First-principles data

Calculations on a (100) slab of orthorhombic ordered GeTe0.5Se0.5 [Pmc2_1] (GeTe termination above GeSe, from the bulk band edges) with r2SCAN+rVV10 yield a surface ionization energy of 4.7 eV.
With r2SCAN+rVV10, we obtain for Na3TmCl6 [R-3] a ΔH_f of -2.4 eV/atom.
Calculations on cubic zinc sulfide (110)/orthorhombic gadolinium scandate (100) with r2SCAN+rVV10 yield a work of separation per unit area of 1.28 J/m², a minimum interfacial distance of 1.97 Å and an interface dipole barrier of 1.32 eV.
With r²SCAN, we obtain for hexagonal IrPtZn4Si2 (iridium platinum zinc silicide) [P-6m2] an ε_2^inter(0.5 eV) of 20, an ε_2^inter(0.75 eV) of 13, an ε_2^inter(1 eV) of 9.0, an ε_2^inter(1.25 eV) of 8.1, an ε_2^inter(1.5 eV) of 12 and an ε_2^inter(2 eV) of 12.
With r²SCAN, we obtain for hexagonal SrO (strontium oxide) [P6_3/mmc] a volume per atom of 20 Å3/atom. When SrO (Fm-3m) is measured, the volume is 17.18 Å³/atom (diffraction).
Calculations on NaNbN2 [R-3m] with r2SCAN + SOC yield an intrinsic charge-carrier density (n_i, 600 K) of 4.3e+14 cm⁻³ and an intrinsic charge-carrier density (n_i, 900 K) of 7e+16 cm⁻³.
Calculations on SrNi2Ge [R-3m] with GGA-PBEsol yield a density of electronic states g(E) within roughly 0.4 eV on either side of the Fermi level of 0.618 states/eV per atom.
Calculations on hexagonal Sc4InN3 (scandium indium nitride) [P6_3/mmc] with r²SCAN yield an ε_2^inter(0.5 eV) of 12, an ε_2^inter(0.75 eV) of 9.9, an ε_2^inter(1 eV) of 22, an ε_2^inter(1.25 eV) of 20, an ε_2^inter(1.5 eV) of 15 and an ε_2^inter(2 eV) of 7.4.
Calculations on Be on B's site in K3BAs2 [C2/c] with r2SCAN+rVV10 with HSE06 band edges (remark: further charges may be stable) yield a PL FWHM (300 K, electron capture, initial charge 0) of 0.29 eV.
With r2SCAN and r2SCAN+rVV10, we obtain for trigonal GaGeSbSe [P3m1] a static dielectric constant ε_0 of 12.
With r²SCAN, we obtain for monoclinic La-Ru-Ag compound La3RuAg2 [P2/m] an occupation n_4d per Ag atom of 9.7 and a centre of gravity of the occupied Ag 4d states with respect to the Fermi energy of -5.17 eV.
Calculations on cubic CuAu3(110)/cubic SiGe(110) with r2SCAN+rVV10 (remark: this method failed a lab check: work of separation) yield a work of separation per unit area of 2.59 J/m².
With r²SCAN, we obtain for zabuyelite (Li2CO3) [C2/c] an occupation n_2p per C atom of 1.4, a C 2p-band center vs. VBM (occupied states) of -5.77 eV, an occupation n_2p per O atom of 4.9 and an O 2p-band center vs. VBM (occupied states) of -2.90 eV.
Calculations on cubic Ni-Pd-Zn-Ga compound NiPdZnGa [F-43m] with r²SCAN yield a d_NN(Ni–Ga) of 2.57 Å, a d_NN(Ni–Zn) of 2.57 Å and a d_NN(Pd–Zn) of 2.57 Å.
With r²SCAN, we obtain for Ti2Ir3Zn2 [C2/m] a plasma frequency of 3.65 eV, a Fermi-surface rms average of v_F of 4.07 ×10⁵ m/s, a product of electrical resistivity ρ and carrier mean free path λ of 17.0 ×10⁻¹⁶ Ω m², a minimum plasma frequency of 3.42 eV, a highest plasma frequency ω_p in any direction of 3.83 eV and a ρ_0λ along the best axis of 15.3 ×10⁻¹⁶ Ω m².
With r²SCAN, we obtain for rhombohedral YBiAl2O6 (yttrium bismuth aluminum oxide) [R3] a bulk modulus B_0 of 164 GPa.